Computed values

Task: estimate the r2SCAN+rVV10 result for C₃H₃O₂N₄I (P1̄).
Answer: volume 12.5 Å³ per atom
Experimentally, it has a volume of 13.07 Å³/atom (150 K, diffraction).

Task: estimate the GGA-PBEsol result for HfSiGe₂O₈ (Pmmm) (remark: without LO-TO splitting).
Answer: highest Γ-point phonon frequency 902 cm⁻¹

Task: estimate the r2SCAN meta-GGA result for Nb3Fe8Pt (R3m).
Answer: net magnetization 1.42 μB/atom

Task: estimate the r2SCAN meta-GGA result for ErCrB4 (Pbam).
Answer: elastic constant C11 529 GPa, elastic constant C12 72.2 GPa, elastic constant C13 70.9 GPa, elastic constant C22 526 GPa, elastic constant C23 76.6 GPa and elastic constant C33 413 GPa

Q: What does r2SCAN meta-GGA give for LaBN₂ (P1̄)?
A: The bulk modulus K is 128 GPa.

Q: What does r2SCAN meta-GGA give for copper platinum selenide (Cu₂PtSe₄) (Imma)?
A: The 3d-projected local density of states at the Fermi level per eV per copper atom is 0.44, the 5d-projected local density of states at the Fermi level per eV per platinum atom is 0.096 and the 4p-projected local density of states at the Fermi level per eV per selenium atom is 0.58.

Q: What does r2SCAN+rVV10 give for P3121 GeO2(10-11) on Pn-3m Ag2O(100)?
A: The minimum interfacial distance is 1.72 Å and the interfacial dipole is 1.28 eV.

Q: What does r2SCAN+rVV10 give for NpHIBr (R3m)?
A: The theoretical minimum direct band gap is 1.80 eV and the theoretical SOC-corrected band gap is 1.54 eV.

Q: What does r2SCAN+rVV10 and r2SCAN give for Sr3BiAs (Pmmn)?
A: The wavenumber of the most intense infrared band is 138 cm⁻¹, the maximum IR mode intensity is 309 km/mol, the total intensity of the IR-active modes is 1044 km/mol and the maximum polar-mode LO frequency ω_LO is 184 cm⁻¹.

Q: What does r2SCAN meta-GGA give for BaZn intermetallic (Pm3̄m)?
A: The average on-site harmonic force constant for barium is 37 N/m and the average on-site harmonic force constant for zinc is 22 N/m.

Task: estimate the r2SCAN+rVV10 result for silver tin telluride (Ag₂SnTe₂) (C2/c).
Answer: Bader volume averaged over Ag sites 20.9 Å³, Bader volume averaged over Sn sites 24.9 Å³ and Bader volume averaged over Te sites 37.9 Å³

Q: What does r2SCAN meta-GGA give for Ba₃Sr₂Pt intermetallic (Immm)?
A: The elastic constant C11 is 26.9 GPa, the elastic constant C12 is 8.9 GPa, the elastic constant C13 is 3.7 GPa, the elastic constant C22 is 29.4 GPa, the elastic constant C23 is 8.4 GPa and the elastic constant C33 is 23.9 GPa.

Q: What does r2SCAN meta-GGA give for BaMg₆In₂ intermetallic (P4/mmm)?
A: The L* is 87, the CIELAB a* (+ red, − green) is 2, the b* value is 1 and the C* value in CIELAB color space is 2.

Task: estimate the r2SCAN+U result for LiVMoO4Cl (P21/m).
Answer: electron effective mass along b 1.0 mₑ and effective mass of electrons at an angle of 16° to the normal of the ab plane 22 mₑ

Task: estimate the r2SCAN meta-GGA result for NiIr intermetallic (C2/m).
Answer: Fermi-level DOS including spin-orbit effects 1.06 per eV per atom and binding energy per atom relative to free atoms (SOC included) 5.46 eV/atom

Q: What does r2SCAN meta-GGA give for V3GaN (Cmcm)?
A: The G-modulus is 95 GPa and the Young's modulus E is 236 GPa.